Measurements on Na4NpO5 (I4/m) find a volume of 13.10 Å³/atom (298 K, diffraction). With DFT-r2SCAN, we obtain for Na4NpO5 in I4/m a mean atomic volume of 13 Å³/atom.
With DFT-r2SCAN, we obtain for La4Pd12Ge in Im-3m an elastic constant C11 of 165 GPa, an elastic constant C12 of 102 GPa and an elastic constant C44 of 20.2 GPa.
Calculations on PbInCrF6 in P-31c with r2SCAN+U yield a net magnetization of 0.24 T.
Calculations on PrBi2O4Br in P4/mmm with the study of doping limits (r2SCAN, against HSE06's band edges) yield an n-type Fermi-level limit below EC of -0.34 eV and a lowest Fermi level attainable by p-type doping, referenced to the VBM of 0.86 eV.
Calculations on LaMnBiO in P4/nmm (temperature: 300) with DFT-r2SCAN (remark: without scattering by spins) yield a max. principal κL (300 K, BTE, r2SCAN) of 5.29 W/mK, a r2SCAN-BTE orientationally averaged lattice thermal conductivity at room temperature in the isotopically pure limit of 4.48 W/mK, a r2SCAN-BTE κl ∥ a at room temperature of 5.29 W/mK, a lattice thermal cond. κ_latt ∥ b (T = 300 K, r2SCAN, Boltzmann eq.) of 5.29 W/mK and a r2SCAN BTE lattice thermal conductivity along c at room temperature of 2.84 W/mK.
With a dielectric-dependent hybrid with spin–orbit coupling, we obtain for BiScO3/BaZrO3 on LaInO3(001) a barrier height for holes going from the first layer to the second layer of 0.821 eV, a calculated energy gap of the first layer of 3.423 eV and a calculated energy gap of the second layer of 5.265 eV.
With DFT-r2SCAN, we obtain for Ca2Pd6Te in C2/m a lightness in the CIE L*a*b* color space of 75, a color coordinate a* of 0.00, a b* value of 0.00 and a chroma in the CIE L*a*b* colour space of 0.00.
With DFT (LDA), we obtain for a neutral Al interstitial in Al6PAs5 in P-4m2 (48-atom cell, from the pure elements) (remark: doubtful: it includes the strain energy of another functional's geometry) a formation energy E_f of 3.2 eV.
Calculations on the (010) surface of monophosphate tungsten bronze W4O10(PO4) (top layer WO5 (out of W3O9), then W2O10P2) with DFT-r2SCAN yield an electron work function of 7.3 eV.
Calculations on Te_i in MgTe2O5 in Pbcn with r2SCAN with HSE06 band edges (remark: further charges may be stable) yield a (4+/2+) transition level above the valence band of 0.36 eV, a (4+/2+) transition level below the conduction band of 3.00 eV, a (2+/0) transition level above the valence band of 1.18 eV, a (2+/0) transition level below the conduction band of 2.19 eV, a (0/2-) transition level above the valence band of 1.93 eV and a (0/2-) transition level below the conduction band of 1.44 eV.
With DD-RSH-CAM, we obtain for In2GaP3 in P3m1 (-1.5% biaxial strain in the (0001) plane) a calculated smallest valence-to-conduction band gap at the same k-point of 1.366 eV.
With r2SCAN+rVV10, we obtain for the α-Th (111)/4H SiC (0001)B interface, coincidence cell 2 a shortest interatomic distance across the interface of 2.49 Å and an interface dipole barrier of -1.94 eV.
In the lab, Ni3Ga4 (Ia-3d) shows a volume of 13.27 Å³/atom (diffraction). Calculations on Ni3Ga4 in Ia-3d with DFT-r2SCAN yield a mean atomic volume of 13 Å³/atom.
Calculations on NaEuHgSb in F-43m with r2SCAN+rVV10 yield an average Bader charge of Na of 0.81 e, an average Bader charge of Eu of 1.29 e, an average Bader charge of Hg of -0.61 e and an average Bader charge of Sb of -1.49 e.
Calculations on Pd2GaPb3 in Fmm2 with DFT-r2SCAN yield a DOS within ~0.2 eV of EF of 0.407 states/eV per atom, a G_VRH of 19.88 GPa, a Young's modulus (Voigt–Reuss–Hill average) of 54.67 GPa, a Poisson's ratio from the Hill-averaged bulk and shear moduli of 0.375, a longitudinal sound velocity vl (polycrystalline) of 2.949 km/s and a polycrystalline shear wave velocity of 1.320 km/s.
Calculations on Pt3Cu3Ga2 in Pmmm with DFT-r2SCAN (remark: metallic, and in good metals electrons carry most of the heat) yield a bulk modulus divided by modulus of rigidity of 2.80, a longitudinal wave velocity of 4.53 km/s, a transverse elastic wave velocity vt of 2.23 km/s, an average elastic wave velocity vm of 2.50 km/s, a Debye temperature TD of 312 K and a theoretical minimum κL of 0.88 W/mK.